Computed values

ScIrGa (space group Pnma), (100) surface, 9.5 Å film by optB86b-vdW (remark: doubtful: it includes the strain energy of another functional's geometry) -> surface energy 1.7 J/m²
MgPt<sub>2</sub>Ta (space group Pmm2, #25) by DFT (r2SCAN) -> reflectance (450 nm) 45 %, reflectance (550 nm) 53 %, reflectance (633 nm) 58 %, reflectance (650 nm) 58 %
CdCu<sub>2</sub>SeSiTe<sub>3</sub> (space group Cm, #8) by DFT (r2SCAN) (remark: without LO-TO splitting) -> highest zone-center phonon frequency 367 cm⁻¹
Ag<sub>2</sub>CSc<sub>2</sub> (space group R-3m, #166) by DFT (r2SCAN) -> states at the Fermi level 0.40 per eV per atom
As<sub>4</sub>MgSn<sub>2</sub>Zn (space group I-4, #82), electrons by HSE06 + SOC -> highest power factor over relaxation time (with a coefficient of at least 100 microvolt per K, 300 K) 1.0 ×10¹⁰ W/(m K² s), highest power factor over relaxation time (with a coefficient of at least 100 microvolt per K, 600 K) 3.1 ×10¹⁰ W/(m K² s)
Ga2Te5 (space group I4/m), Ca substituting for Te (3-fold site), 1 in 20 by DD-RSH-CAM -> computed widest gap near the Fermi level 1.430 eV, computed gap between filled and empty levels 1.430 eV [measured: Ga2Te5 (I4/m): smallest direct gap = 1.36 eV (film, optical absorption corrected for scattering)]
Li3GaTe4 (space group I-42m) by DFT-PBEsol -> lowest optical phonon at the zone centre (negative if imaginary) 14.96 cm⁻¹
Lu<sub>6</sub>O<sub>12</sub>Ta (space group R-3, #148), under biaxial strain of -1% in the (0001) plane by DFT (r2SCAN) -> lattice constant a 9.533 Å, lattice constant c 9.183 Å, density 9.807 g/cm³, mean distance to the nearest neighbour 2.088 Å, shortest distance from Lu to its first shell of neighbours 2.143 Å, longest distance from Lu to its first shell of neighbours 2.527 Å
RhSbTh (space group F-43m, #216), at a temperature of 300 K by r²SCAN+rVV10 -> cubic forces at classical thermal displacements percent of harmonic 14, four phonon percent of heat carrying phonons scattering 12, tunnelling percent of conductivity 2
InO<sub>5</sub>RuSr (space group P2<sub>1</sub>2<sub>1</sub>2<sub>1</sub>, #19) by DFT (r2SCAN) -> density 6.27 g/cm³, cohesive energy 4.99 eV/atom
O<sub>6</sub>RhRu<sub>2</sub> (space group P2<sub>1</sub>/c, #14) by DFT (r2SCAN) -> net magnetic moment 0.0 μB per atom
N<sub>4</sub>Ti<sub>3</sub>V (space group Pm-3m, #221) by DFT (r2SCAN) -> largest spin moment within a sphere 1.53 μB
Ag<sub>2</sub>GeHgS<sub>4</sub> (space group Pc, #7), (010) surface by r²SCAN+rVV10 -> surface energy 0.3 J/m²
EuO (space group Fm-3m) by r²SCAN+D3 -> bulk modulus 109 GPa [measured: bulk modulus = 110 GPa]
Ni<sub>2</sub>P<sub>2</sub>V (space group P-3m1, #164) by DFT (r2SCAN) -> unscreened plasma energy of free electrons 3.52 eV, lowest plasmon 8.80 eV, sunlight absorbed by an opaque piece 44 %, daylight through a 10 nm film 27 %, mean interband ε2 from 800 to 2500 nm 30
GeO<sub>2</sub> (space group Ima2, #46) by DFT (r2SCAN) -> electron density of states mass 0.51 m_e, effective density of conduction states at 300 K 9.2e+18 per cm³, distance to the next conduction band 2.76 eV, hole mass 8.9 m_e, hole density of states mass 11 m_e, effective density of valence states at 300 K 9.2e+20 per cm³
rhombohedral AgInO<sub>2</sub> (11-20) on a hexagonal WS<sub>2</sub> (0001) substrate by r²SCAN+rVV10 -> work of separation 0.48 J/m², shortest distance across 2.84 Å, interface dipole 0.23 eV
Ba3Ag4Ge4 (space group Immm) by DFT (r2SCAN) -> shear modulus 25.3 GPa, Young's modulus 65.2 GPa, Poisson ratio 0.29, density 6.57 g/cm³, hydrostatic bulk modulus 51.4 GPa, universal anisotropy index 0.09
AgAl11O17 (space group Ama2) by DFT (r2SCAN) -> field gradient Vzz (Ag) 8.41 ×10²¹ V/m², field gradient's asymmetry (Ag) 0.29
Sc2Ir12B7 (space group P-6) by DFT (r2SCAN) -> formation energy -0.4 eV per atom
ScNbO4 (space group Pnc2), interstitial H, in the growth that favours it most by r²SCAN with HSE06 band edges -> formation energy with Fermi level at valence band top (charge +1) -2.37 eV
MnInTiS$_3$ (manganese indium titanium sulfide) (space group Cmcm) by DFT (r2SCAN) -> elastic constant (C11) 80.9 GPa, elastic constant (C12) 17.0 GPa, elastic constant (C13) 5.9 GPa, elastic constant (C22) 52.6 GPa, elastic constant (C23) 15.9 GPa, elastic constant (C33) 140 GPa
zinc-blende CdTe (space group F-43m), As on Te's site next to As on Te's site by hybrid DFT (HSE06) (remark: a lower state of As_Te–As_Te(-1) may be missing) -> net spin moment (charge -1) 1 μB
CuPaRbSe<sub>3</sub> (space group Cmcm, #63) by r²SCAN+rVV10 -> electron mass (along a) 3.0 m_e, electron mass (along c) 11 m_e, electron mass (along b) 14 m_e